First-principles data

Compound; Space group; System; Theory; Result; measured
VP4; C2/c; at 300 K; r2SCAN; "lattice thermal conductivity within one 100 nm grain (a) 19 W/(m K); lattice thermal conductivity within one 100 nm grain (b) 9.0 W/(m K); lattice thermal conductivity within one 100 nm grain (c) 13 W/(m K)"; -
YP5O14; #15; temp. 300 K; r2SCAN; "lattice thermal conductivity within one 100 nm grain (a) 1.4 W/(m K); lattice thermal conductivity within one 100 nm grain (b) 1.4 W/(m K); lattice thermal conductivity within one 100 nm grain (c) 1.2 W/(m K)"; -
Ni5HfP2; #71; -; r2SCAN; "interband ε2 (0.5 eV) 76; interband ε2 (0.75 eV) 41; interband ε2 (1 eV) 29; interband ε2 (1.25 eV) 24; interband ε2 (1.5 eV) 21; interband ε2 (2 eV) 17"; -
TiLiSe2; #164; pressurized to 4 GPa; PBEsol; "lattice constant a 3.502 Å; lattice constant c 6.285 Å; density 5.292 g/cm³; mean distance to the nearest neighbour 2.554 Å; mean distance from the Ti site to its 8 nearest neighbours 2.696 Å"; TiLiSe2 (P-3m1) at ambient pressure: a = 3.64, c = 6.45 Å (powder X-ray diffraction)